Simulation summary

When unstrained GaAs (F-43m) is measured, the volume is 22.59 Å³/atom (diffraction). According to PET-OMat-S (machine-learned potential), zinc-blende GaAs [F-43m] (-1% uniaxial strain along [110]) has a volume of 23.7 A^3/atom.

According to r²SCAN+D4, Cd2ZnSSe2 [Cm] has a computed max. energy gap near EF of 1.278 eV and a computed energy gap between occupied and unoccupied states of 1.278 eV.

According to r²SCAN+D3(BJ), an isolated sheet of Cu2WS4 [P-42m] (2 layers) has an energy of cleavage of 0.35 J/m2.

According to WC, NbRuRhAl [P4mm] has a density of states N(E) averaged over approximately EF ± 0.2 eV of 0.650 states/eV per atom and a mean Fermi speed of 4.080 10⁵ m/s.

When ScAl3 (Pm-3m) is measured, the shear modulus is 68 GPa, the Young's modulus is 166 GPa (295 K) and the Poisson's ratio is 0.201. At the PET-OMat-S (machine-learned potential) level, L12 ScAl3 shows a shear modulus (VRH average) of 60.44 GPa, a Hill-averaged Young's modulus of 146.0 GPa, a C11 of 167.6 GPa, a C12 of 41.36 GPa, a C44 of 58.72 GPa and an isotropic Poisson ratio (VRH) of 0.208.

Experimentally, Mg2Si (Fm-3m) has a band gap of 0.78 eV (0 K). According to DFT-PBEsol, antifluorite Mg2Si (remark: doubtful: the gap is so narrow that the bands may be crossed or inverted) has a computed band gap of 0.12 eV.

At the non-SCC DFTB (tight binding) level, cubic BN (+0.5% biaxial strain in the (001) plane) shows an E(ε) − E(0) of 0.680 meV/atom and a ⟨σ∥⟩ (tension positive) of 3.398 GPa.

According to DFT-PBE, CsHSO3 [R3m] has a theoretical density of 3.08 g/cc, a signed distance to the hull of all other phases (positive above) of 93 meV/atom and a cohesive energy of the solid of 3.98 eV per atom.

At the DFT (r2SCAN) level, SrEuNb2O6 [Imm2] shows a theoretical density of 6.65 g/cc, a signed distance to the hull of all other phases (positive above) of 12 meV/atom, a cohesive energy of the solid of 6.46 eV per atom and a N(EF) of 0.29 per eV per atom.

According to DFT (r2SCAN), CeOF [P4/nmm] has a largest atom-resolved magnetic moment of 0.93 μB, a magnetisation μ0M of 0.25 T and a ferromagnetic stabilization energy relative to the lowest competing magnetic order of 1 meV per magnetic atom.

At the r²SCAN+U level, MgFeO2 [C2/m] shows a theoretical density of 4.74 g/cc.

At the DFT-PBEsol level, ordered In0.75Ga0.25N [R-3m] shows a lowest zone-center optical phonon frequency (negative if imaginary) of 86.69 1/cm.

According to DFT (r2SCAN), Cs2AlH5 [I4mm] has a ΔHf of -0.31 eV per atom.

At the r²SCAN+rVV10 level, Tl3SbS3 [R3m] (no spin) shows a volume of 27.6 A^3/atom.

According to DFT (r2SCAN), Mg2Zn3Ga [P63/mmc] has a net magnetic moment μ of 0.00 μ_B/atom.

According to DFT-PBEsol, Ti2CuAl [I4/mmm] has a C44 of 110.5 GPa, an intraband plasma frequency ωp (isotropic average) of 5.074 eV, a ħω_p,ab of 5.477 eV, a c-axis Drude plasma frequency of 4.150 eV, a product of resistivity and electron mean free path, averaged over directions of 7.138 10⁻¹⁶ Ω m² and a basal-plane ρλ of 6.078 10⁻¹⁶ Ω m².